First-principles data

| Crystal | Symmetry | Case | experimental value | Functional | Result |
|---|---|---|---|---|---|
| CaBe2As2 | P-3m1 | - | - | DFT (r2SCAN) | D$_{calc}$ 3.92 g/cm³; decomposition energy (negative if stable) -112 meV/atom; cohesive energy 3.84 eV atom⁻¹ |
| Sr$_5$PdZn$_4$ | P-1, No. 2 | - | - | DFT (r2SCAN) | D$_{calc}$ 4.39 g/cm³; cohesive energy 2.19 eV atom⁻¹; Fermi-level density of states 0.66 per eV per atom |
| LiBe$_2$H$_3$I$_2$ | P321, No. 150 | - | - | vdW-DF-cx | D$_{calc}$ 3.38 g/cm³; decomposition energy (negative if stable) 13 meV/atom |
| Sb$_2$O$_3$ | I4$_1$cd, No. 110 | - | Sb2O3 (phase not stated): cohesive energy 4.14 eV per atom (heats of formation); Sb2O3 (valentinite, Pccn): density 5.8292 g/cm³ (298 K, X-ray diffraction) | r²SCAN+rVV10 | D$_{calc}$ 4.53 g/cm³; decomposition energy (negative if stable) 123 meV/atom; cohesive energy 4.15 eV atom⁻¹ |
| B2 NiAl | - | - | density 5.86 g/cm³, a = 2.887 Å (B2 (CsCl type), stoichiometric) | DFT-PBEsol | D$_{calc}$ 6.062 g/cm³; ⟨d$_{NN}$⟩ 2.479 angstrom; lattice parameter a 2.863 angstrom; average nearest-neighbor distance at the 12-coordinate Ni site 2.607 angstrom |
| Si$_2$O$_3$F$_2$ | Cc, No. 9 | - | - | r²SCAN+rVV10 | D$_{calc}$ 2.49 g/cm³; cohesive energy 6.02 eV atom⁻¹ |
| Bi$_2$AlI$_5$ | C2/m, No. 12 | - | - | r²SCAN+D4 | D$_{calc}$ 5.23 g/cm³; decomposition energy (negative if stable) 33 meV/atom |
| orthorhombic CaFeO$_3$ | - | - | - | r²SCAN+U | D$_{calc}$ 4.46 g/cm³; decomposition energy (negative if stable) -18 meV/atom; Fermi-level density of states 0.12 per eV per atom |
| Li$_2$O$_2$ | Pnma, No. 62 | - | Li2O2 (hexagonal, P63/mmc): density 2.31 g/cm³ (298 K) | DFT (r2SCAN) | D$_{calc}$ 2.37 g/cm³; decomposition energy (negative if stable) 15 meV/atom; cohesive energy 3.72 eV atom⁻¹ |
| ullmannite-type PdSbS | P2$_1$3, No. 198 | - | a = 6.185 Å | DFT-PBEsol | D$_{calc}$ 7.391 g/cm³; ⟨d$_{NN}$⟩ 2.511 angstrom; lattice parameter a 6.161 angstrom; average nearest-neighbor distance at the 6-coordinate Pd site 2.571 angstrom |
| Cu$_2$AlBS$_4$ | Pc, No. 7 | - | - | DFT (r2SCAN) | D$_{calc}$ 3.76 g/cm³; decomposition energy (negative if stable) 13 meV/atom; cohesive energy 4.37 eV atom⁻¹ |
| MgNi$_2$GaH | P4/mmm, No. 123 | - | - | DFT (r2SCAN) | D$_{calc}$ 6.59 g/cm³; decomposition energy (negative if stable) 28 meV/atom; cohesive energy 3.55 eV atom⁻¹; Fermi-level density of states 0.30 per eV per atom |
| SiH$_3$F | Cmc2$_1$, No. 36 | - | - | r²SCAN+D4 | D$_{calc}$ 1.25 g/cm³; decomposition energy (negative if stable) 40 meV/atom |
| CdSnF$_4$ | Pc, No. 7 | - | - | r²SCAN+rVV10 | D$_{calc}$ 5.94 g/cm³; decomposition energy (negative if stable) 3 meV/atom; cohesive energy 3.88 eV atom⁻¹ |
| VCrReMn | P4/nmm, No. 129 | ISPIN = 1 | - | DFT (r2SCAN) | D$_{calc}$ 11.47 g/cm³; cohesive energy 4.70 eV atom⁻¹; Fermi-level density of states 1.093 per eV per atom |
| EuB$_4$O$_7$ | P1, No. 1 | - | - | DFT (r2SCAN) | D$_{calc}$ 4.71 g/cm³; decomposition energy (negative if stable) 69 meV/atom; cohesive energy 6.63 eV atom⁻¹ |